When Y8Pt (space group P-62m) is calculated with r²SCAN, the cell volume per atom is 30.4 A^3/atom.
When MnFePtNi₅ (space group Amm2) is calculated with MACE-MPA-0 (machine-learned potential), the cell volume per atom is 12.0 A^3/atom.
When In₃Al₃P₅Sb (space group Cm) is calculated with r²SCAN+D4, the cell volume per atom is 24.2 A^3/atom.
When Heusler Pd₂ZrIn is calculated with rev-vdW-DF2, the cell volume per atom is 17.8 A^3/atom.
We ran BLYP on L12 TaRh₃ (space group Pm3̄m) and found that its cell volume per atom is 15.4 A^3/atom. In the lab, TaRh3 (Pm-3m) shows a volume of 14.38 Å³/atom (diffraction).
When TiMoS₃Se (space group P3m1) (+0.75% uniaxial deformation along [112̄0]) is calculated with r²SCAN+D3(BJ), the cell volume per atom is 19.2 A^3/atom.
When NbAl₅ (space group Amm2) is calculated with SCAN, the cell volume per atom is 16.2 A^3/atom.
We ran r²SCAN+rVV10 on Nb₃SBr₇ (space group P3m1) and found that its cell volume per atom is 25.2 A^3/atom.